Simulation summary

SrTa4O11 in P6322, #182, scandium dopant on a tantalum site (site 1 of 2), 1 out of 8; optPBE-vdW; total magnetic moment per cell: 2.002 μB; highest spin moment of any atom: 0.121 μB
CuVO3F in P-1, #2; r2SCAN+U; net magnetization: 0.00 μ_B/atom
Y2Nb4Al3N3 in C2/c, #15; r2SCAN; electric field gradient (EFG) Vzz at yttrium nuclei: 2.98 ×10²¹ V/m²; EFG asymmetry parameter η at the Y site: 0.12
CrTi2O7 in P-1, #2; r2SCAN+rVV10; net magnetization: 0.00 μ_B/atom
La6Ga11TaO28 in C2, #5; r2SCAN; ΔEf: -2.75 eV per atom
BaV2O5(SeO3) in Pnma, #62; PBE+D3; unit-cell parameter a: 13.980 angstrom; b lattice parameter: 5.399 angstrom; lattice parameter c: 9.050 angstrom; vs measured: a = 13.929, b = 5.379, c = 8.985 Å (296 K, diffraction, on the paper's own axes)
SrSF6 in C2, #5; PET-MAD-S 1.6+D3(BJ) (machine-learned potential); lowest zone-center optical phonon frequency (negative if imaginary): 61.45 1/cm
SrCa3Ge2 in Pmc21, #26; r2SCAN (remark: signs depend on the cell's orientation); piezoelectric matrix element e15 (stress-charge form): 0.33 C/m²; piezoelectric matrix element e24 (stress-charge form): -0.13 C/m²; piezoelectric matrix element e31 (stress-charge form): 0.08 C/m²; piezoelectric matrix element e32 (stress-charge form): -0.25 C/m²; piezoelectric matrix element e33 (stress-charge form): 0.28 C/m²
Ba2PtZn6Al in R-3m, #166; r2SCAN; Ba 5d partial density of states at the Fermi level per eV per Ba atom: 0.79; Pt 5d partial density of states at the Fermi level per eV per Pt atom: 0.21; Zn 3d partial density of states at the Fermi level per eV per Zn atom: 0.008; Al 3p partial density of states at the Fermi level per eV per Al atom: 0.41
Ti2Ag3 in P4/nmm, #129; r2SCAN; d ln M/d ln V: 1.99; hydrostatic bulk modulus: 123 GPa
C5H6Br2S5 in P-1, #2; r2SCAN+rVV10; mh* at 3° from [10−1]: 1.4 m_e; mh* at 28° from [101]: 5.7 m_e; hole effective mass mh* at 7° from the b* axis: 31 m_e
chalcopyrite CuBS2, nitrogen dopant on a sulfur site; HSE06 (remark: further charges may be stable); trap level Et − Ev (-/0): 0.34 eV; trap depth Ec − Et (-/0): 2.42 eV
HgCdO2 in C2/m, #12, cadmium vacancy; HSE06 (remark: further charges may be stable; The perfect crystal gains by a distortion that a defect or a carrier set off in the larger supercell, so it is probably unstable at 0 K, and these numbers are for the undistorted form); trap level Et − Ev (0/2+): 0.42 eV; trap depth Ec − Et (0/2+): 1.57 eV; trap level Et − Ev (2-/0): 0.81 eV; trap depth Ec − Et (2-/0): 1.18 eV
Ba(H2PO2)2 in Ccce, holes; HSE06+SOC; thermopower S with 1e+18 carriers/cm³ at 300 K: 607 μV/K; thermopower S with 1e+19 carriers/cm³ at 300 K: 409 μV/K; thermopower S with 1e+20 carriers/cm³ at 300 K: 215 μV/K; thermopower S with 1e+21 carriers/cm³ at 300 K: 59 μV/K
Hf2NbB2 in P4/mbm, #127; r2SCAN; ρλ product along the least favorable axis: 11.8 ×10⁻¹⁶ Ω m²
CoPt3 in C2/m, #12, +2.4% biaxial strain parallel to (001); PBEsol; electronic density of states near the Fermi level (within about 0.2 eV): 1.202 states/eV per atom; average electron speed at the Fermi level: 3.255 10⁵ m/s; spin polarisation near the Fermi level: -31.85 %; highest spin moment of any atom: 2.056 μB; energy difference ΔE with respect to the unstrained lattice: 18.67 meV/atom; mean in-plane stress (negative in compression): 8.322 GPa; vs measured: unstrained CoPt3 (L1_2 ordered, Pm-3m): ordered moment 1.64 μB (for Co, bulk, chemically ordered, polarized neutron scattering)
MgLa2CoCd in P4/mmm, #123; PBEsol+U+SOC; calculated band gap: 0.00 eV
fluorite-type CoSi2; GFN1-xTB (tight binding); VRH shear modulus G: 44.42 GPa; modulus of elasticity (Hill average): 122.8 GPa; single-crystal elastic constant C11: 217.6 GPa; single-crystal elastic constant C12: 151.1 GPa; single-crystal elastic constant C44: 53.90 GPa; ν (Hill average): 0.382; vs measured: Young's modulus 160 GPa, C11 225 GPa (single crystal, 298 K, ultrasonic), C12 138 GPa (single crystal, 298 K, ultrasonic), C44 84 GPa (single crystal, 298 K, ultrasonic)
I-42d AgAlS2(110) on I-42d MgGeP2(110); r2SCAN+rVV10 with dielectric-dependent hybrid r2SCAN band edges (remark: not checked against measurements); valence band offset Ev(film) − Ev(substrate): -1.08 eV; conduction band offset Ec(film) − Ec(substrate): 0.46 eV
TlPt2Se3 in P-3m1, #164, fluorine dopant on a selenium site; r2SCAN with HSE06 band edges; number of unpaired spins in charge state +1: 0.00; number of unpaired spins in charge state 0: 1; number of unpaired spins in charge state -1: 0.00
a-Ge0.43Te0.3Si0.27; r2SCAN with HSE06's shift (remark: a learned potential made the glass); real part of the refractive index at 1550 nm: 4.251
Bi2P4O13 in C2/c, #15, (001)-oriented surface, top layer BiO, then 2 O, from the bulk band edges; r2SCAN; VBM depth below vacuum: 7.00 eV
Fe3Si in Immm; r2SCAN; CIELAB lightness L*: 79; CIE 1976 a* coordinate: 0.00; b* value: 4; CIELAB chroma C*: 4
Rb2CuAsO4 in P21/m, #11; r2SCAN; average Bader volume per Rb atom: 26.5 Å³; average Bader volume per Cu atom: 19.8 Å³; average Bader volume per As atom: 7.9 Å³; average Bader volume per O atom: 17.6 Å³
InGa2AlSb4 in C2/m, #12; r2SCAN; average of the 6 shortest interatomic distances from the Sb site: 2.928 angstrom
GeAs2Se4 in R-3m, #166; r2SCAN+rVV10 (remark: has imaginary modes); most negative vibrational frequency of the lattice: -67 1/cm; maximum phonon frequency: 242 1/cm
cubic LaP(100) covered by trigonal Ta2C(10-10); r2SCAN+rVV10 with HSE06 band edges (remark: this method failed a lab check: a barrier's change between two metals on one substrate); electron barrier height: -0.459 eV; hole barrier height: 0.533 eV
ScHfB4 in C2/m, #12; PBEsol; mean atomic volume: 9.8 Å^3/atom
Zn(OH)2·H2O in P31c, #159; r2SCAN; ΔEf: -1.15 eV per atom
SrCuGe in P63/mmc, #194, -0.8% biaxial strain parallel to (11-20); r2SCAN+D3(BJ)-ATM; electronic density of states near the Fermi level (within about 0.2 eV): 0.748 states/eV per atom; energy difference ΔE with respect to the unstrained lattice: 0.935 meV/atom; mean in-plane stress (negative in compression): -0.772 GPa
Nb2Ni9Au in P4/mmm, #123; r2SCAN; mean atomic volume: 12.1 Å^3/atom
SrMg2O3 in Immm, #71, evaluated at temperature T = 600 K; r2SCAN; heat-carrier mean free path (median): 3.5 nm; median speed of heat-carrying phonons: 3.8 km/s; median τ of heat-carrying phonons: 1.1 ps